DFT results

The 99Ru Mössbauer spectrum of Sc5Ru4Ga (P4/mmm) was studied in r²SCAN, where its average Mössbauer isomer shift (IS) referenced to ruthenium metal equals -0.11 mm/s.
Within r²SCAN, K2ThMo3O12 (C2/c) is found to have an atomic volume of 16.2 Å^3/atom. In experiments on it, the volume is 15.38 Å³/atom (293 K, diffraction).
BaRhIrSi2 (I-4m2) was studied in r²SCAN, where its formation enthalpy equals -0.93 eV atom⁻¹.
LaYSn2Sb2O12 (P31m) was studied in r²SCAN, where its average electron effective mass equals 0.53 m_e.
Within r²SCAN, V2CoNiIr2Al2 (P-4m2) is found to have a size of the Co NMR quadrupolar coupling CQ of 12.4 MHz, a Co NQR frequency ν_NQR (highest line) of 2.67 MHz, an EFG tensor eigenvalue Vzz for Ni of -4.77 ×10²¹ V/m², an EFG asymmetry parameter η at the Ni site of 0.00, a size of the Ni NMR quadrupolar coupling CQ of 18.7 MHz and a Ni NQR frequency ν_NQR (highest line) of 9.34 MHz.
Within HSE, Mg at a substitutional site adjacent to Mg at a substitutional site in diamond (C) (remark: Mg_C–Mg_C(+2) is lower with its parts further apart; Mg_C–Mg_C(+2) may not be converged; a lower state of Mg_C–Mg_C(+2) may be missing) is found to have an association energy (Mg_C^+ + Mg_C^+ -> (Mg_C-Mg_C)^2+, > 0 is attractive) of 3.10 eV.
MnP3O9 (Cc) was studied in r2SCAN+U, where its energy above hull (E_hull) equals 14 meV/atom and its D_calc equals 2.98 g/cm^3.
Within HSE, Ag4NiAu (P4/mmm) is found to have a formation enthalpy of 0.11 eV atom⁻¹.
Pnma SrCaGe(001) on Cmc21 Mg2PN3(100) was studied in r2SCAN+rVV10 with HSE06 band edges, where its VBO (SrCaGe relative to Mg2PN3) equals 2.36 eV and its CBO (SrCaGe relative to Mg2PN3) equals -1.93 eV.
TlMgVO4 (F-43m) was studied in r2SCAN with spin–orbit coupling, where its r2SCAN band gap with spin-orbit coupling equals 3.48 eV.
Within r²SCAN, La2Au6Al3 (R-3c) is found to have an interband imaginary permittivity ε″ at 3 eV of 11 and an interband imaginary permittivity ε″ at 5 eV of 7.4.
Within r²SCAN, the (10-13) surface of Ti2Ni3Zn (P-3m1) is found to have a surface energy of 1.98 J m⁻².